| Crystal | Space group | Functional | Result | lab value |
|---|---|---|---|---|
| monoclinic Zr2MnS4 | No. 12 | DFT (r2SCAN) | mean atomic volume 20 Å³ per atom | - |
| monoclinic CuP2 (copper diphosphide) | No. 14 | hybrid DFT (HSE06) | theoretical electronic band gap 1.5 eV | band gap 1.51 eV (optical absorption edge at room temperature) |
| tetragonal SnNi2Ti2Sb | No. 122 | DFT (r2SCAN) | unscreened free-electron (Drude) plasma energy 2.80 eV; smallest principal value of unscreened ħω_p 2.71 eV; lowest plasmon energy ħω_pl 16.25 eV; fraction of incident sunlight absorbed by an opaque specimen 55 %; visible light transmission (VLT) through a 10 nm film 19 %; spectral width of the hyperbolic regime 0.00 eV | - |
| tetragonal PdPtRhNb | No. 99 | DFT (r2SCAN) | mean atomic volume 15 Å³ per atom | - |